r2SCAN meta-GGA run on α-ThSi2-type LaSi2 (space group I41/amd) finished: superconducting energy gap = 0.29 meV, superconducting gap spread = 22 %, London penetration depth λL = 49 nm, coherence length ξ = 320 nm, renormalized Sommerfeld coefficient γ0(1 + λep) = 4.9 mJ/(K² mol of formula units), N_↑(EF) + N_↓(EF) = 0.45 per eV per atom; vs expt.: Sommerfeld coefficient 6 mJ/(mol K²) (ThSi2 type, polycrystal)
r2SCAN meta-GGA run on C14 Laves phase Re2Zr finished: superconducting energy gap = 1.5 meV, superconducting gap spread = 25 %, London penetration depth λL = 66 nm, coherence length ξ = 29 nm, renormalized Sommerfeld coefficient γ0(1 + λep) = 10 mJ/(K² mol of formula units), N_↑(EF) + N_↓(EF) = 0.73 per eV per atom; vs expt.: Sommerfeld coefficient 12.9 mJ/(mol K²) (at low temperatures, from the heat capacity, on a polycrystal)
r2SCAN meta-GGA run on rock salt CNb (space group Fm-3m) finished: superconducting energy gap = 2.7 meV, superconducting gap spread = 28 %, London penetration depth λL = 36 nm, coherence length ξ = 33 nm, renormalized Sommerfeld coefficient γ0(1 + λep) = 3.3 mJ/(K² mol of formula units), N_↑(EF) + N_↓(EF) = 0.35 per eV per atom; vs expt.: Sommerfeld coefficient 2.6 mJ/(mol K²) (low-temperature specific heat)